First-principles data

1. monoclinic SrCu2F6 [C2/m]: DFT (r2SCAN) magnetization M 0.00 Bohr magnetons per atom
2. hexagonal Lu3Rh2In3 [P-62m]: DFT (r2SCAN) magnetization M 0.00 Bohr magnetons per atom
3. monoclinic KSrFeCl5 [C2/c]: r2SCAN+U+rVV10 magnetization M 0.50 Bohr magnetons per atom
4. monoclinic CoIrPt2Cu2 [C2/m]: PBEsol+SOC magnetization M 0.40 Bohr magnetons per atom
5. monoclinic Na3CeBr6 [C2]: r2SCAN+U magnetization M 0.10 Bohr magnetons per atom
6. RuO3 [R-3c]: DFT (r2SCAN) (remark: the magnetic order is undecided) magnetization M 0.00 Bohr magnetons per atom
7. monoclinic Hf4Co2Al5 [P2/m]: DFT (r2SCAN) magnetization M 0.00 Bohr magnetons per atom
8. langasite-type La3Ga5SnO14: hybrid DFT (HSE06) magnetization M 0.00 Bohr magnetons per atom
9. triclinic Cu2SnO5 [P1]: r2SCAN+rVV10 magnetization M 0.09 Bohr magnetons per atom
10. trigonal gadolinium trihydride [P-3c1]: DFT (r2SCAN) magnetization M 0.00 Bohr magnetons per atom
11. rhombohedral AlSiS [R-3m]: r2SCAN+D4 magnetization M 0.00 Bohr magnetons per atom
12. orthorhombic Ca4Ga [Pbcm]: DFT (r2SCAN) (remark: the magnetic order is undecided) magnetization M 0.16 Bohr magnetons per atom
13. tetragonal MnFe8Co3Pd4 [P4mm]: hybrid DFT (HSE06) magnetization M 2.15 Bohr magnetons per atom
14. Ta7Si5As6S [P-4m2]: DFT-LDA magnetization M 0.00 Bohr magnetons per atom
15. monoclinic PdPuCl6 [C2/m]: r2SCAN+rVV10 magnetization M 0.00 Bohr magnetons per atom
16. hexagonal Ca3Cu8Sn4 [P6_3mc]: DFT (r2SCAN) magnetization M 0.00 Bohr magnetons per atom
17. Ni3PtO5 [C2/m]: r2SCAN+U magnetization M 0.00 Bohr magnetons per atom
18. BaCaMnS3 [Pnma]: DFT (r2SCAN) magnetization M 0.00 Bohr magnetons per atom
19. monoclinic Na2FeF5 [C2/c]: hybrid DFT (HSE06) magnetization M 0.00 Bohr magnetons per atom
20. monoclinic HgGe2(BO3)2 [P2_1/c]: hybrid DFT (HSE06) magnetization M 0.00 Bohr magnetons per atom
21. trigonal HfTiN [P3m1]: DFT (r2SCAN) magnetization M 0.08 Bohr magnetons per atom
22. tetragonal La12Al7Si [I4/mcm]: DFT (r2SCAN) magnetization M 0.03 Bohr magnetons per atom
23. orthorhombic Pb2US4 [Pbam]: r2SCAN+rVV10 magnetization M 0.29 Bohr magnetons per atom
24. monoclinic Cu2CdSnSe3S [Cm]: r2SCAN+rVV10 magnetization M 0.00 Bohr magnetons per atom
25. hexagonal Sc7Ti2TaN10 [P6_3/mmc]: DFT (r2SCAN) magnetization M 0.00 Bohr magnetons per atom
26. monoclinic BaLa2WO7 [P2_1/c]: r2SCAN+rVV10 magnetization M 0.00 Bohr magnetons per atom
27. trigonal TlCdMoF6 [P-31c]: r2SCAN+U magnetization M 0.33 Bohr magnetons per atom
28. Na2BrCl [R-3m]: r2SCAN+rVV10 magnetization M 0.00 Bohr magnetons per atom
29. tetragonal MnAgIn2Te4 [I-42m]: hybrid DFT (HSE06) magnetization M 0.53 Bohr magnetons per atom
30. Mn13FeSi2O22 [P-3m1]: r2SCAN+U magnetization M 1.39 Bohr magnetons per atom
31. D022 VPt3: AM05 magnetization M 0.12 Bohr magnetons per atom [experiment: saturation moment per atom = 0.025 μB (4.2 K, high-field magnetization to 150 kOe)]
32. Rb2GaAlF6 [Fm-3m]: r2SCAN+rVV10 magnetization M 0.00 Bohr magnetons per atom